- ordered KIn0.25Ga0.75S2 (#1): r2SCAN calculated electronic band gap 3.02 eV
- ordered Y2Hf0.5Zr0.5N3 (#12), -1.2% biaxial strain in the (001) plane: HSEsol+SOC calculated electronic band gap 0.00 eV
- scandium orthoniobate (#30), on the lattice of AlNbO4: r2SCAN calculated lowest direct band-gap energy E_dir 3.632 eV; vs experiment: unstrained ScNbO4 (monoclinic wolframite-type, P2/c): band gap 4.8 eV (powder, UV-vis diffuse reflectance)
- AlB2-type yttrium diboride (#191): r2SCAN percent change in lattice parameter a per 1% change in volume 0.34, Δc/c_0 in percent at a ΔV/V_0 of 1% 0.32
- CaFe4(PO4)4 (#1): r²SCAN+U m_e*[100] 33 m0
- wurtzite-stannite CZGS (#31): r2SCAN lattice contribution to the thermal conductivity along a at room temperature (Boltzmann transport, r2SCAN functional) 8.99 W/m·K, κ_lat,b (300 K, BTE, r2SCAN) 7.71 W/m·K, κ_ph ∥ c (300 K, BTE, r2SCAN) 9.31 W/m·K, phonon mean free path at 50% cumulative lattice thermal conductivity at room temperature (BTE, r2SCAN) 176.9 nm, average lattice thermal conductivity κ_L at room temperature without isotope scattering (Boltzmann transport equation, r2SCAN) 8.76 W/m·K, four-phonon contribution to the total scattering rate of heat-carrying phonons at room temperature (BTE, r2SCAN) 12.8 %
- KInPu2Cl8 (#10): r²SCAN+U total magnetic moment per atom 0.00 μ_B/atom
- Pb2B2O5 (P1), interstitial Pb: r²SCAN with HSE06 band edges (remark: further charges may be stable) no. of unpaired electrons for defect charge +2 0.00, no. of unpaired electrons for defect charge +1 1, no. of unpaired electrons for defect charge 0 0.00
- In2GaAlSb4 (I-4): PBEsol V/N 31.6 A^3/atom
- ScGaInAlN4 (Pm), 1 + 1 superlattice: r2SCAN R at 589 nm 19.18 %, n at 589 nm 2.559, extinction coefficient κ (λ = 589 nm) 0.006, n at 193 nm 2.300, extinction coefficient κ (λ = 193 nm) 1.651
- SrCaNF (#160): r2SCAN enthalpy of formation -2.10 eV/atom
- P-3m1 Ag2F(10-10) on C2/m Ga2O3(100): r²SCAN+rVV10 with HSE06 band edges (remark: this method failed a lab check: a barrier's change between two metals on one substrate) n-type barrier height 1.68 eV, p-type barrier height 2.49 eV